We ran Boltzmann equation in PET-MAD, on a structure that the potential relaxed and DFT didn't on ZnTaWN3 in R3m (temperature: 300) and found that its mean frequency-normalised phonon linewidth at 300 K from MLIP-based Boltzmann transport is 0.80 %, its off-diagonal share of the lattice thermal conductivity at 300 K in an MLIP-based BTE calculation is 0.00 %, its four-phonon scattering fraction for heat-carrying phonons at 300 K (BTE, MLIP) is 10.0 % and its phonon mean free path at 50% cumulative lattice thermal conductivity at 300 K (BTE, machine-learning potential) is 83.0 nm. We ran PBEsol+DMFT at 600 K with a fixed double counting, paramagnetic on FeNb2 in #74 (double counting: fixed, bands: pbesol, kelvin: 600) and found that its computed paramagnetic-phase band gap from dynamical mean-field theory is 0.0 eV, its ratio of the DMFT effective mass to the band mass is 1.73, its DMFT-calculated electronic heat capacity coefficient per f.u. is 10.9 mJ/(mol K²), its largest long-lived local moment of the paramagnet along a single axis from dynamical mean-field theory is 0.75 Bohr magnetons and its maximum DMFT instantaneous local moment √⟨m_z²⟩ is 1.93 Bohr magnetons. When Sr2Cu4ZnSi3 in P-4m2 is calculated with DFT-r2SCAN, the B_0 is 86 GPa. We ran r²SCAN shifted to the HSE06 gap on FeN in F-43m and found that its refractive index n (λ → ∞) is 3.53, its high-frequency dielectric constant is 12.4, its refractive index at a wavelength of 589 nm is 4.29, its E_onset (direct absorption, α = 1/μm) is 2.42 eV, its computed energy difference ΔE (absorption onset minus band gap) is 0.98 eV and its E_onset (direct absorption, α = 10/μm) is 2.47 eV. When NiOF3 in #2 is calculated with r²SCAN+U+rVV10, the B_0 is 29 GPa. We ran DFT-r2SCAN on RhTi4N2 in #63 and found that its elastic tensor component C11 is 428 GPa, its elastic tensor component C12 is 150 GPa, its elastic tensor component C13 is 117 GPa, its elastic tensor component C22 is 379 GPa, its elastic tensor component C23 is 149 GPa and its elastic tensor component C33 is 365 GPa. As measured, WCaSr2O6 (P21/c) has a band gap of 3.51 eV (double perovskite, powder, optical gap quoted from earlier work). When monoclinic WCaSr2O6 (at the r²SCAN equilibrium geometry) is calculated with r²SCANh, the computed smallest valence-to-conduction band separation at the same k-point is 4.45 eV. When the (101) surface of Na4HgTe2 in P4/mmm is calculated with DFT-r2SCAN, the surface ionisation energy is 3.8 eV. When K4PbSi2Se6 in C2 is calculated with r²SCAN+rVV10, the E_above_hull is 0.0 meV atom⁻¹, the E_coh is 3.60 eV per atom, the ρ is 3.90 g/cm3 and the formation enthalpy with spin-orbit coupling is -1.068 eV per atom. When SnSbTe3 in P21/m is calculated with r²SCAN+rVV10, the exfoliation energy per unit area is 21.1 meV/Å², the E_exf is 66 meV atom⁻¹, the density of states D(E_F) of the free-standing layer is 0.42 per eV per atom, the monolayer work function is 4.98 eV and the monolayer thickness between outermost atomic centers is 7.41 Å. We ran DFT-r2SCAN on KTi2CO2 in P63/mmc and found that its cell volume per atom is 12 Å³ per atom. We ran DFT-r2SCAN on RbKPbF6 in P-31c and found that its electron density-of-states effective mass is 1.3 m_e, its CB effective density of states at 300 K is 3.6e+19 cm^-3, its spacing of the two lowest CBs is 0.28 eV, its hole mass is 28 m_e, its density of states effective mass of holes is 27 m_e and its N_v at 300 K is 3.5e+21 cm^-3. We ran r²SCAN+rVV10 on the Pt (100)/SrMnO3 (100) interface (remark: this method failed a lab check: work of separation) and found that its ideal work of separation (W_sep) is 2.71 J/m2. Experiment gives GeSe2 (orthorhombic) a density of 4.345 g/cm³. Experiment gives GeSe2 (phase not stated) a cohesive energy of 3.14 eV per atom (heats of formation). We ran r²SCAN+rVV10 on cristobalite-like germanium(IV) selenide in #122 and found that its ρ is 4.73 g/cm3, its formation energy with respect to competing phases is -34 meV atom⁻¹ and its E_coh is 3.46 eV per atom. We ran r²SCAN with HSE06 band edges on a Ge monovacancy in Zn2GeSiN4 in #82 (remark: further charges may be stable) and found that its (4-/2-) thermodynamic transition level above the valence band edge is 3.69 eV. When NbO2 in C2/m is calculated with DFT-r2SCAN, the interband part of Im ε(ω) at a photon energy of 0.5 eV is 13, the interband part of Im ε(ω) at a photon energy of 0.75 eV is 8.6, the interband part of Im ε(ω) at a photon energy of 1 eV is 5.5, the interband part of Im ε(ω) at a photon energy of 1.25 eV is 4.9, the interband part of Im ε(ω) at a photon energy of 1.5 eV is 5.6 and the interband part of Im ε(ω) at a photon energy of 2 eV is 5.7. When In3Nb2Hf4C3 in #15 is calculated with DFT-r2SCAN, the Fermi-level DOS including spin-orbit effects is 0.42 per eV per atom. We ran MACE-MPA-0 (machine-learned potential) on Sr5Bi2OSe in P4/mmm and found that its formation enthalpy is -1.6 eV per atom. When a Sm monovacancy in K3SmP2O8 in #11 is calculated with r²SCAN with HSE06 band edges (remark: further charges may be stable; By its imaginary polar vibration the perfect crystal would distort at 0 K, and these numbers are for the undistorted form), the unpaired electron count excluding 4f shells at charge -2 is 1 and the unpaired electron count excluding 4f shells at charge -3 is 0.00. When Cr2NiAu in P4/mmm (+2.4% uniaxial strain along [110], other dimensions held) is calculated with DFT-HSE06, the computed bandgap is 0.0 eV. When Ir3FeZr2 in #166 is calculated with r²SCAN with spin–orbit coupling, the orbital moment of Fe for a-axis magnetisation is 0.108 Bohr magnetons. We ran DFT-r2SCAN on CrRh4Zn3 in P4/mmm and found that its net magnetization is 0.0 μB per atom. When the (210) surface of Mg2Si2SbP3 in C2 is calculated with DFT-r2SCAN, the γ_surf is 0.8 J/m2. We ran DFT-r2SCAN on Sr15Pd5O24 in R32 and found that its average QTAIM charge of Sr is 1.58 e, its average QTAIM charge of Pd is 1.23 e and its average QTAIM charge of O is -1.24 e.